Calculated properties

- LaHg in Pm-3m, at the lattice parameters of LaZn: DFT-PBE electronic density of states near the Fermi level (within about 0.2 eV) 1.259 states/eV per atom, mean Fermi speed 4.010 10⁵ m/s
- TiAl (titanium monoaluminide) in I4₁/amd: DFT-r2SCAN (remark: doubtful: the average over energy may be far from the value at the Fermi level itself, and can even change the other way) electronic density of states near the Fermi level (within about 0.2 eV) 0.501 states/eV per atom
- nickeline (nickel monoarsenide) in P6₃/mmc: DFT-PBEsol electronic density of states near the Fermi level (within about 0.2 eV) 0.567 states/eV per atom, unscreened plasma energy averaged over polarisation directions 6.551 eV, ω_p (basal plane) 6.513 eV, intraband plasma frequency ω_p (E ∥ c) 6.627 eV, product of resistivity and electron mean free path, averaged over directions 8.001 10⁻¹⁶ Ω m², (ρλ)_ab 8.166 10⁻¹⁶ Ω m²
- In2GaP3 in P-3m1: SCAN electronic density of states near the Fermi level (within about 0.2 eV) 0.470 states/eV per atom
- RbBi₂ in Fd-3m, at the lattice parameters of KBi₂: DFT-PBEsol (remark: doubtful) electronic density of states near the Fermi level (within about 0.2 eV) 0.298 states/eV per atom
- RuNbO4 in Cmmm: rSCAN electronic density of states near the Fermi level (within about 0.2 eV) 0.387 states/eV per atom, spin polarization near the Fermi level -68.61 %, max. atomic spin moment m_s 1.011 μ_B
- LaIr₂Si₂ in I4/mmm: LAK electronic density of states near the Fermi level (within about 0.2 eV) 0.329 states/eV per atom
- NaCl-type scandium monosulphide, (111) in-plane biaxial strain of +2%: DFT-r2SCAN electronic density of states near the Fermi level (within about 0.2 eV) 0.519 states/eV per atom, mean Fermi speed 7.286 10⁵ m/s, unscreened plasma energy averaged over polarisation directions 6.488 eV, ω_p (basal plane) 6.471 eV, intraband plasma frequency ω_p (E ∥ c) 6.522 eV, product of resistivity and electron mean free path, averaged over directions 9.027 10⁻¹⁶ Ω m²
- TaWC in P3m1, at the lattice parameters of TaNbC: DFT-PBEsol electronic density of states near the Fermi level (within about 0.2 eV) 0.355 states/eV per atom, mean Fermi speed 6.516 10⁵ m/s, unscreened plasma energy averaged over polarisation directions 5.593 eV, ω_p (basal plane) 5.421 eV, intraband plasma frequency ω_p (E ∥ c) 5.921 eV, product of resistivity and electron mean free path, averaged over directions 11.15 10⁻¹⁶ Ω m²
- L10 PtZn: DFT-r2SCAN electronic density of states near the Fermi level (within about 0.2 eV) 0.206 states/eV per atom, mean Fermi speed 11.95 10⁵ m/s, unscreened plasma energy averaged over polarisation directions 7.586 eV, ω_p (basal plane) 6.823 eV, intraband plasma frequency ω_p (E ∥ c) 8.920 eV, product of resistivity and electron mean free path, averaged over directions 10.81 10⁻¹⁶ Ω m²
- alpha-diplatinum silicide, under an applied pressure of 7.5 GPa: r2SCAN+SOC electronic density of states near the Fermi level (within about 0.2 eV) 0.253 states/eV per atom, mean Fermi speed 9.777 10⁵ m/s
- C15 ZrV2 in Fd-3m, on the lattice of ZrMo2: PBE+rVV10L electronic density of states near the Fermi level (within about 0.2 eV) 2.635 states/eV per atom
- NbTaN₂ in P-3m1, at the lattice parameters of HfTaN₂: AM05 electronic density of states near the Fermi level (within about 0.2 eV) 0.345 states/eV per atom, mean Fermi speed 3.917 10⁵ m/s
- TiNb₂C₃ in P-3m1: DFT-PBE electronic density of states near the Fermi level (within about 0.2 eV) 0.348 states/eV per atom
- PtCu3 in Pm-3m, at 3 GPa: DFT-PBEsol (remark: doubtful) electronic density of states near the Fermi level (within about 0.2 eV) 0.463 states/eV per atom, mean Fermi speed 5.167 10⁵ m/s
- AlB2-type zirconium boride in P6/mmm, +1.6% [11-20] uniaxial strain: DFT-r2SCAN electronic density of states near the Fermi level (within about 0.2 eV) 0.097 states/eV per atom, unscreened plasma energy averaged over polarisation directions 4.413 eV, product of resistivity and electron mean free path, averaged over directions 23.78 10⁻¹⁶ Ω m², energy relative to the unstrained structure 4.374 meV atom⁻¹, σ (uniaxial, tension positive) 8.367 GPa
- rock-salt YSe in Fm-3m, +2% biaxial strain in the (001) plane, other dimensions held: DFT-r2SCAN electronic density of states near the Fermi level (within about 0.2 eV) 0.510 states/eV per atom, mean Fermi speed 8.219 10⁵ m/s, unscreened plasma energy averaged over polarisation directions 6.251 eV, ω_p (basal plane) 6.194 eV, intraband plasma frequency ω_p (E ∥ c) 6.362 eV, product of resistivity and electron mean free path, averaged over directions 11.04 10⁻¹⁶ Ω m²
- Nb2HfCN2 in I4/mmm: DFT-PBEsol electronic density of states near the Fermi level (within about 0.2 eV) 0.398 states/eV per atom, modulus of rigidity (Hill average) 167.3 GPa, E_Hill 425.0 GPa, C11 517.1 GPa, C12 265.9 GPa, C13 124.5 GPa
- α-elemental tin, under biaxial strain of +2.25% in the (110) plane, other dimensions fixed: DFT-PBE electronic density of states near the Fermi level (within about 0.2 eV) 0.090 states/eV per atom
- TiAg₃ in P4/mmm: LAK electronic density of states near the Fermi level (within about 0.2 eV) 0.753 states/eV per atom, mean Fermi speed 4.081 10⁵ m/s
- ZrGeSb in P4/nmm: PBE+SOC electronic density of states near the Fermi level (within about 0.2 eV) 0.339 states/eV per atom
- Cu in Fm-3m: DFT-r2SCAN electronic density of states near the Fermi level (within about 0.2 eV) 0.286 states/eV per atom, mean Fermi speed 11.39 10⁵ m/s, unscreened plasma energy averaged over polarisation directions 9.260 eV, product of resistivity and electron mean free path, averaged over directions 6.569 10⁻¹⁶ Ω m²; vs measured: plasma energy = 8.8 eV (Drude fit to optical data)
- ScCu₂Si₂ in I4/mmm: WC electronic density of states near the Fermi level (within about 0.2 eV) 0.228 states/eV per atom
- VTaNb₂C₄ in I-4m2, at the lattice parameters of HfTaNb₂C₄: RPBE electronic density of states near the Fermi level (within about 0.2 eV) 0.481 states/eV per atom